DFT results

Zr2WSi2 in P4/mbm, (211) slab | r2SCAN | WF: 4.1 eV
GeSiS3 in P2_1/c, native Si interstitial (Si_i) | r2SCAN+rVV10 with HSE06 band edges | emission FWHM at 300 K for electron capture in charge state +2: 0.46 eV
K2MgZnF6 in Fm-3m | LDA | arithmetic mean of the Voigt and Reuss shear moduli: 46.02 GPa | modulus of elasticity (Hill average): 118.2 GPa | highest phonon frequency at q = 0 for the cell used in the calculation: 551.9 cm-1 | Poisson's ratio (Hill): 0.284 | longitudinal wave velocity of the polycrystalline aggregate: 6.306 km s⁻¹ | aggregate shear-wave velocity V_S: 3.463 km s⁻¹
Sb (0001)/Mo2B (101) (CuAl2 type) interface | r2SCAN+rVV10 | interfacial cleavage energy: 1.83 J/m^2 | work of adhesion (lesser of the work of separation and twice the metal surface energy): 0.60 J/m^2 | contact angle θ: 0 degrees | film–substrate separation: 1.92 Å
Ca3Pt3Si in C2/m | r2SCAN | volume: 22 Å³/atom
InF2 in C2/c, (111) slab, F termination above F and F, from the bulk band edges | r2SCAN | surface ionization energy: 5.6 eV
ScTaO4 in Pnc2, holes | r2SCAN + SOC | S (300 K, doping 1e+18 cm⁻³): 744 uV/K | S (300 K, doping 1e+19 cm⁻³): 547 uV/K | S (300 K, doping 1e+20 cm⁻³): 352 uV/K | S (300 K, doping 1e+21 cm⁻³): 176 uV/K
KYC8O8 in P4/mcc | HSE06 | calculated energy band gap: 3.7 eV
RbAgCoCl6 in C2 | r2SCAN+U+rVV10 shifted to the HSE06 gap | static refractive index n(0): 2.13 | high-frequency relative permittivity: 4.53 | n at 589 nm: 2.88 | long-wavelength birefringence: 0.212 | Δn(589 nm): 1.102 | direct absorption edge (α = 1 μm⁻¹): 1.59 eV
AlCl3 in R-3, under 4.5 GPa | HSE06+D3 | lowest zone-center optical phonon frequency (negative if imaginary): 132.2 cm-1
ScCo5P3 in Pnma | r2SCAN | Sc 3d electron count per atom (filled states): 2.1 | DOS-weighted average of E − E_F over occupied Sc 3d states: -3.00 eV | Co 3d electron count per atom (filled states): 7.9 | DOS-weighted average of E − E_F over occupied Co 3d states: -2.32 eV | P 3p electron count per atom (filled states): 3.8 | DOS-weighted average of E − E_F over occupied P 3p states: -5.57 eV
rutile MgF2, interstitial H (H_i) | r2SCAN with HSE06 band edges (remark: further charges may be stable) | zero-phonon transition energy for hole capture by the q = -1 defect: 6.64 eV | lattice relaxation energy for hole capture by the -1 charge state: 2.98 eV | mean phonon energy E_ph for capture of a hole by the -1 charge state: 49 meV | S (Huang–Rhys, lower bound) for h⁺ capture at q = -1: 60.8 | classical barrier for nonradiative hole capture in charge state -1: 1.13 eV | emission peak energy for radiative hole capture in charge state -1: 3.67 eV
SnPtS2Se2 in P-3m1, +2% biaxial strain in the (0001) plane, other dimensions held | rev-vdW-DF2 | lowest zone-center optical phonon frequency (negative if imaginary): 26.74 cm-1
CoAs in I4/mmm | r2SCAN+rVV10 | volume: 17 Å³/atom; vs experiment: CoAs (Cmcm): volume 13.43 Å³/atom (diffraction)
Tl2SrTa2O7 in C2/m | r2SCAN + SOC | spin-orbit-induced spin splitting in the valence band: 0.00 meV | k-linear spin-splitting coefficient of the valence band: 0.00 eV Å | CB spin splitting: 0.00 meV | conduction-band spin-splitting constant α: 0.00 eV Å
YNbO4 in P2/c, T = 600 K | r2SCAN | phonon frequency at which cumulative κ_lat reaches 50% of the total: 91 cm-1 | phonon frequency at which cumulative κ_lat reaches 90% of the total: 382 cm-1
Cu3AsTe2Se2 in C2, +1% uniaxial strain along [001] | HSE06 | strain-induced change in total energy: 0.333 meV atom⁻¹ | uniaxial stress (+ tensile, − compressive): 0.429 GPa
Au3ScO6 in P-1, temperature: 900, bands: hse06, carriers: electrons, doping: 19 | strained cells' levels (r2SCAN, without spin-orbit coupling) | deformation potential Ξ of the conduction band: 5.1 eV
BaSrRuO4 in I4mm | r2SCAN | Curie-Weiss temperature θ_CW: 370 K
Sr3Mg2Cu2As4 in P-3m1 | r2SCAN | lowest zone-center optical phonon frequency (negative if imaginary): 55.71 cm-1
Pbcn V2C(110) on R-3 SbI3(10-11) | r2SCAN+rVV10 (remark: this method failed a lab check: work of separation) | work of separation (WoS): 2.80 J/m^2
ZrO2 in P4_2/nmc, under +4.5% shear between [100] and [001] | PBEsol | static relative permittivity: 44; vs experiment: unstrained ZrO2 (tetragonal, P42/nmc): static permittivity 26 (ceramic, 298 K, at 100 kHz)
LaCo3Si2 in P6/mmm | r2SCAN | mean Bader atomic volume of lanthanum: 19.2 Å^3 | mean Bader atomic volume of cobalt: 13.6 Å^3 | mean Bader atomic volume of silicon: 12.8 Å^3
La2CdO2 in I4/mmm | HSE06 | formation energy: -2.5 eV per atom
Cd4Te3Se in R3m, p-type transport | HSE06 + SOC | maximum PF/τ at 300 K with a Seebeck coefficient of at least 100 μV/K in magnitude: 2.8 ×10¹⁰ W/(m K² s) | maximum PF/τ at 600 K with a Seebeck coefficient of at least 100 μV/K in magnitude: 8.3 ×10¹⁰ W/(m K² s) | maximum PF/τ at 900 K with a Seebeck coefficient of at least 100 μV/K in magnitude: 21 ×10¹⁰ W/(m K² s)
Bi2CuO4 in I4cm | r2SCAN | ∂E_g/∂p: -27.9 meV/GPa | calculated band gap volume deformation potential: 1.27 eV | calculated hydrostatic deformation potential of the lowest direct gap (dE/d ln V): 0.65 eV | relative change in magnetic moment per unit volumetric strain, (dM/M)/(dV/V): 0.04 | modulus of hydrostatic compression: 45.4 GPa
CH3NH3AsO2·H2O in P21, (100) surface, ending in half a plane of H over half a plane of H, C (out of CN), N (out of CN), half a plane of H, half a plane of H and O, from the bulk band edges | HSE06 | surface ionization energy: 4.6 eV
Li3MnNp3Se8 in R-3m | r2SCAN | volume: 25 Å³/atom
K2TlCrCl6 in P2_1/c | r2SCAN+U+rVV10 | net magnetization: 0.0 Bohr magnetons per atom
Ti6CoRh in I4/mmm | r2SCAN + SOC | MAE per unit volume: -0.11 MJ/m³ | E_MCA: -0.084 meV per magnetic atom
wurtzite BeO in P6_3mc | TPSS (remark: doubtful: it includes the strain energy of another functional's geometry) | energy relative to the P42/mnm phase: -19.61 meV atom⁻¹
rutile SnO2 in P42/mnm, Nb on Sn's site next to a vacancy of Sn | r2SCAN (remark: Nb_Sn–v_Sn can rearrange into a lower defect) | E_rel (lowest found at r = 4.76 Å, q = -3, zero at the nearest pair): 2.02 eV